{"compound": "orthorhombic AlZrSc₅Sn", "space_group": "Amm2", "method": "r²SCAN", "density of states within about 0.2 eV of the Fermi level [states/eV per atom]": 1.469}
{"compound": "rhombohedral Sr₆Nb₇O₂₁", "space_group": "R-3", "method": "r²SCAN", "shear modulus [GPa]": 100, "Young's modulus [GPa]": 256}
{"compound": "ZnBe2Se3", "space_group": "I-4m2", "system": "temperature: 300, grain: 20", "method": "r2SCAN+rVV10", "lattice thermal conductivity along c at 300 K by the Boltzmann equation in r2SCAN [W/(m K)]": 14.97}
{"compound": "CuRhO₂(01-12) (R-3m) covered by SrAg₅(10-10) (P6/mmm)", "method": "r2SCAN+rVV10 with HSE06 band edges", "remark": "this method failed a lab check: a barrier's change between two metals on one substrate", "electron barrier [eV]": 1.28, "hole barrier [eV]": 1.01}
{"compound": "orthorhombic TiNbPtAl₃", "space_group": "Amm2", "method": "HSEsol", "theoretical band gap [eV]": 0.00}
{"compound": "hexagonal Mg₆Cd₂Ga", "space_group": "P-62m", "method": "r²SCAN", "mean Bader charge (Mg) [e]": 1.39, "mean Bader charge (Cd) [e]": -2.66, "mean Bader charge (Ga) [e]": -3.04}
{"compound": "Cu3Au-type TiIr₃", "system": "at 4 GPa", "observed": "TiIr3 (Pm-3m) at ambient pressure: volume = 14.21 Å³/atom (diffraction)", "method": "WC", "volume [Å³/atom]": 14.0}
{"compound": "C14 ZrOs₂", "system": "Os(4f) photoemission peak, reference: osmium, in space group 194", "method": "r²SCAN", "binding energy from the Fermi level [eV]": 50.24, "binding energy shift [eV]": -0.46, "initial state part of the shift [eV]": -0.41, "screening part of the shift [eV]": -0.05}
{"compound": "tetragonal InPaGe₂O₈", "space_group": "I-4m2", "method": "r²SCAN", "electron mass (in the ab plane) [m_e]": 3.0, "electron mass (along c) [m_e]": 17}
{"compound": "orthorhombic Ga₅Sn", "space_group": "Immm", "method": "r²SCAN", "states at the Fermi level [per eV per atom]": 0.46}
{"compound": "orthorhombic Y₂Mg₂O₅", "space_group": "Pnnm", "method": "r²SCAN", "theoretical least direct gap [eV]": 4.41}
{"compound": "hexagonal MgAg₆Al₆", "space_group": "P6/mmm", "method": "r²SCAN", "states at the Fermi level [per eV per atom]": 0.21}
{"compound": "monoclinic NaInSTe", "space_group": "Cc", "system": "on the lattice of NaGaSTe", "method": "r²SCAN", "remark": "without LO-TO splitting", "highest zone-center phonon frequency [cm-1]": 347}
{"compound": "tetragonal Ca₈In", "space_group": "I4/mmm", "method": "r²SCAN", "bulk modulus [GPa]": 21}
{"compound": "a-Si38C38H24 (at.%, density 2.109 g/cm³)", "method": "r2SCAN+rVV10", "remark": "a learned potential made the glass; this method failed its lab check; its conductivities tend to be low", "Allen-Feldman thermal conductivity at 300 K [W/(m K)]": 0.826, "thermal diffusivity at 300 K [mm²/s]": 0.468}
{"compound": "orthorhombic Y₅N₃O₃", "space_group": "Pmm2", "method": "SevenNet-l3i5 (machine-learned potential)", "volume [Å³/atom]": 20.7}
{"compound": "monoclinic Y₃SnSe₂", "space_group": "C2/c", "method": "r2SCAN+rVV10", "nearest neighbours (Y–Se) [Å]": 2.93, "nearest neighbours (Y–Sn) [Å]": 2.97}
{"compound": "1L-GaSe in contact with Re(0001)", "method": "r2SCAN+rVV10", "unrelaxed work of separation [J/m²]": 1.05, "spacing [Å]": 2.50, "work function of the contact [eV]": 5.04}
{"compound": "cubic Ba₂HfNbO₆", "space_group": "Fm-3m", "method": "r²SCAN", "density [g/cm³]": 7.53, "energy above competing phases [meV/atom]": 34, "cohesive energy [eV/atom]": 6.74, "states at Fermi level [per eV per atom]": 0.24}
{"compound": "monoclinic CsZr₃CoP₂S₂", "space_group": "P2₁/m", "method": "r²SCAN", "bulk modulus [GPa]": 91}
{"compound": "Zr2TiSiO8", "space_group": "Imm2", "method": "rigid-ion Morse (force field)", "lowest optical phonon at the zone centre (negative if imaginary) [cm⁻¹]": -167.4}
{"compound": "monoclinic C₁₀H₈Cl₄O₆Pb", "space_group": "C2/c", "method": "r2SCAN+rVV10", "formation energy [eV/atom]": -0.52}
{"compound": "hexagonal Hf₆RuAl₂", "space_group": "P-62m", "method": "r²SCAN", "bulk modulus [GPa]": 125}
{"compound": "Rh4SiB", "space_group": "C2/c", "method": "r²SCAN", "absorption of a small sphere in water (400 to 700 nm) [μm²/μm³]": 19, "absorption of a small sphere in water (700 to 1350 nm) [μm²/μm³]": 4.2}